Computed values

According to r2SCAN+rVV10 with HSE06 band edges, the cubic YH$_{2}$ (111)/cubic ZrO$_{2}$ (111) interface (remark: this method failed a lab check: a barrier's change between two metals on one substrate) has an electron barrier height of 0.675 eV and a hole barrier height of 4.32 eV.

According to r2SCAN+rVV10, strontium cadmium bismuth iodide (SrCdBiI) in R-3m has a m$_{e}$* of 0.08 mₑ.

At the HSE level, MgRh5 in R32 (at 6 GPa) shows a lowest optical phonon frequency at Γ (imaginary shown as negative) of 61.46 cm⁻¹.

At the vdW-DF2 level, Al$_{2}$InGaNSb$_{3}$ in Amm2 shows a lowest optical phonon frequency at Γ (imaginary shown as negative) of -165.8 cm⁻¹.

At the r²SCAN level, magnesium cadmium oxide (Mg$_{2}$CdO$_{3}$) in P-3m1 (300 K) shows a lattice thermal conductivity (k$_{L}$) of 10 W m-1 K-1, an isotopically pure κ$_{ph}$ of 11 W m-1 K-1, a lattice thermal conductivity including grain-boundary scattering (100 nm grains) of 7.3 W m-1 K-1, a lattice thermal diffusivity of 3.3 mm²/s, a C$_{V}$/V of 3.15 MJ/(m³ K) and an anharmonic phonon line width in % of frequency (heat-capacity-weighted average) of 1.9.

At the r2SCAN+rVV10 level, La$_{3}$P$_{2}$Te in Immm shows a DOS at E$_{F}$ with SOC of 0.32 per eV per atom.

According to r²SCAN, CuSn2Sb3 in Cc has a formation energy from the elements of 0.0 eV atom⁻¹.

At the PET-OMAD-S (machine-learned potential) level, magnesium lithium tin sulfide (MgLi$_{2}$SnS$_{4}$) in I-42m shows a single-crystal elastic constant C44 of 20.47 GPa, a VRH Poisson's ratio of 0.319, a polycrystalline longitudinal sound velocity of 4.750 km s⁻¹, an isotropic aggregate V$_{S}$ of 2.450 km s⁻¹ and a Debye temperature from elastic constants of 292.7 K.

At the PET-OMat-S (machine-learned potential) level, the Ru-Rh-Pt compound RuRh$_{2}$Pt in I-4m2 shows a single-crystal elastic constant C44 of 174.8 GPa, a VRH Poisson's ratio of 0.266, a polycrystalline longitudinal sound velocity of 5.545 km s⁻¹, an isotropic aggregate V$_{S}$ of 3.129 km s⁻¹ and a Debye temperature from elastic constants of 426.8 K.

According to r²SCAN, yttrium orthoniobate (YNbO$_{4}$) in F-43m has an atomic volume of 32 Å³/atom. Experimentally, YNbO4 (C2/c) has a volume of 12.22 Å³/atom (diffraction).

According to r2SCAN+rVV10, Rb$_{5}$SbO$_{4}$Cl$_{2}$ in Amm2 has a calculated lowest direct energy gap with spin–orbit effects of 3.54 eV.

According to r²SCAN, the Sc-Rh-Cu-In compound ScRhCuIn in F-43m has a reflectance at a wavelength of 450 nm of 45 %, a reflectance at a wavelength of 550 nm of 39 %, a reflectance at a wavelength of 633 nm of 46 % and a reflectance at a wavelength of 650 nm of 48 %.